First-principles data

BaPdAuZn (R3m)
functional: r²SCAN
main component Vzz of the EFG tensor at Ba: -12.1 ×10²¹ V/m²
quadrupole asymmetry parameter for barium: 0.00
Ba quadrupolar coupling magnitude: 69.1 MHz
highest NQR transition frequency for Ba: 34.5 MHz
main component Vzz of the EFG tensor at Pd: 6.87 ×10²¹ V/m²
quadrupole asymmetry parameter for palladium: 0.00

AcBiO₄ (P2₁/c)
functional: r²SCAN
energy above the ground-state hull: 0.0 meV/atom
E_coh per atom: 5.03 eV per atom
ρ_calc: 8.78 g/cc
ΔHf (incl. SOC): -2.086 eV per atom

Ag3PS4 (Pmn21), -1.2% uniaxial strain along [010]
functional: Hartree-Fock
computed lowest direct band-gap energy E_dir: 9.204 eV
measured: unstrained Ag3PS4 (Pmn21): band gap 2.43 eV (powder, diffuse reflectance)

Na₃CeSb₃Se₈ (R3̄m)
functional: r2SCAN+rVV10
energy above the ground-state hull: 55 meV/atom
E_coh per atom: 3.44 eV per atom
ρ_calc: 4.92 g/cc
ΔHf (incl. SOC): -0.924 eV per atom

MnZrSe₃ (P2₁/m), at a temperature of 300 K
functional: r2SCAN+rVV10
median mean free path Λ of thermal energy carriers: 15 nm
median heat-carrier speed: 1.9 km/s
thermal-conductivity-weighted median phonon lifetime: 7.2 ps

P63/mmc Be(10-10) on R-3m NaN3(01-12)
functional: r2SCAN+rVV10
smallest cross-interface atomic separation: 1.83 Å
interfacial dipole energy: 1.99 eV

ScFeRu4Ga2 (P4/mmm)
functional: r2SCAN + spin-orbit coupling
MAE per unit volume: 0.51 MJ/m³
anisotropy energy E_ani: 0.35 meV per magnetic atom

Sb₂XeF₁₂ (P2₁)
functional: HSE06
computed smallest direct band-gap energy Eg,dir: 4.69 eV
computed band gap including spin-orbit coupling: 4.42 eV
computed min. direct gap (incl. SOC): 4.44 eV

La₃SiN₄F (Pnma)
functional: r²SCAN
average La vibrational frequency ωav: 129 cm-1
average Si vibrational frequency ωav: 530 cm-1
average N vibrational frequency ωav: 458 cm-1
average F vibrational frequency ωav: 207 cm-1

FePtNi4 (P2/m)
functional: r²SCAN
polycrystalline longitudinal sound velocity: 5.524 km/s
polycrystalline shear wave velocity: 2.952 km/s
Debye temperature (elastic): 432.7 K

h-erbium manganite
functional: r2SCAN+U
electron band mass: 1.00 m_e

NbTi₂AlB (P4/mmm)
functional: HSE06
near-Fermi-level density of states (DOS, window half-width ≈ 0.2 eV): 0.433 states/eV per atom
Hill-averaged shear modulus GH: 104.5 GPa
E_VRH: 256.9 GPa
C11: 341.2 GPa
C12: 48.53 GPa
C13: 68.76 GPa

triclinic WO3 (P-1), C on O's site, site 2i at 0.22 0.03 1.01
functional: HSE06
remark: further charges may be stable
(+3/+4) thermodynamic transition level above the valence band edge: 2.82 eV
(+3/+4) thermodynamic transition level below the conduction band edge: 0.15 eV
(+2/+3) thermodynamic transition level above the valence band edge: 2.89 eV
(+2/+3) thermodynamic transition level below the conduction band edge: 0.08 eV
(+1/+2) thermodynamic transition level above the valence band edge: 2.93 eV
(+1/+2) thermodynamic transition level below the conduction band edge: 0.04 eV

monoclinic zirconium oxide, Ti-for-Zr substitution neighboring a Ca-for-Zr substitution
functional: HSE06
remark: the host may rearrange around Ca_Zr–Ti_Zr(0); the host may rearrange around Ca_Zr(0)
E_bind ((Ca_{Zr}-Ti_{Zr})⁰ formed from Ca_{Zr}⁰ + Ti_{Zr}⁰, positive = bound): 0.51 eV

Ti₃TlC (Pm3̄m)
functional: r²SCAN
maximum magnetic moment on an individual atom: 0.27 μB
spontaneous magnetization: 0.00 T
magnitude of the spin polarisation P at the Fermi energy: 0.00 %
energetic preference for ferromagnetism over the lowest-lying alternative ordering: -6 meV per magnetic atom

HfSiO4 (I41/amd), Al on Si's site next to Si on Hf's site
functional: HSE06
remark: Al_Si–Si_Hf can rearrange into a lower defect; shallow levels aren't counted
most negative stable charge state: -3 e

AgAu2Al2 (P4/mbm)
functional: r²SCAN
main component Vzz of the EFG tensor at Ag: 9.53 ×10²¹ V/m²
quadrupole asymmetry parameter for silver: 0.00
main component Vzz of the EFG tensor at Al: 1.97 ×10²¹ V/m²
quadrupole asymmetry parameter for aluminum: 0.63
Al quadrupolar coupling magnitude: 6.98 MHz
highest NQR transition frequency for Al: 1.96 MHz

YBiO4 (P2/c)
functional: r²SCAN
4d orbital population per Y atom (occupied states): 1.1
band center ε_4d − E_VBM of occupied Y states: -2.39 eV
6s orbital population per Bi atom (occupied states): 1.0
band center ε_6s − E_VBM of occupied Bi states: -8.50 eV
6p orbital population per Bi atom (occupied states): 1.1
band center ε_6p − E_VBM of occupied Bi states: -3.79 eV

C₁₂H₃₂N₂O₂₀P₄Sn₆ (P1̄)
functional: r2SCAN+rVV10 shifted to the HSE06 gap
direct-transition absorption onset at α = 1 × 10⁴ cm⁻¹: 4.55 eV
computed absorption threshold measured from the band-gap energy: 0.00 eV
direct-transition absorption onset at α = 10 × 10⁴ cm⁻¹: 4.55 eV
absorption coefficient at 589 nm from direct transitions: 0.00 per μm
ideal solar conversion efficiency of a 0.5 micron thick PV cell without phonon-assisted absorption: 0.0 %

Zr₃MnRh₂ (P4/mmm)
functional: r²SCAN
C11: 177 GPa
C12: 119 GPa
C13: 103 GPa
C33: 181 GPa
C44: 47.2 GPa
C66: 46.9 GPa

KFeAlH₆ (Imma)
functional: HSE06
computed energy band gap: 2.74 eV

Ti₂ZnC (R3̄m)
functional: r²SCAN
average volume of titanium atoms by Bader partitioning: 10.0 Å3
average volume of zinc atoms by Bader partitioning: 21.2 Å3
average volume of carbon atoms by Bader partitioning: 12.9 Å3

Ca₄AuIn (C2/c)
functional: r²SCAN
main component Vzz of the EFG tensor at In: 11.8 ×10²¹ V/m²
quadrupole asymmetry parameter for indium: 0.08
In quadrupolar coupling magnitude: 220 MHz
highest NQR transition frequency for In: 36.7 MHz

Ca4PdO6 (R-3c)
functional: r²SCAN
ρ_calc: 4.33 g/cc
formation energy with respect to competing phases: -2 meV/atom
E_coh per atom: 5.22 eV per atom